Simulation summary

According to an estimate of Ce³⁺'s light (PBEsol ΔSCF and a learned potential's force constants), Ca2ZrO4 [Pbca] has an estimated Stokes shift of Ce³⁺ of 0.42 eV and an estimated width of each of Ce³⁺'s two emission bands at 300 K of 267 meV.

At the an estimate of Ce³⁺'s light (PBEsol ΔSCF and a learned potential's force constants) level, B4 O7 Sr1 [Pmn21, #31] shows an estimated Stokes shift of Ce³⁺ of 0.24 eV and an estimated width of each of Ce³⁺'s two emission bands at 300 K of 213 meV.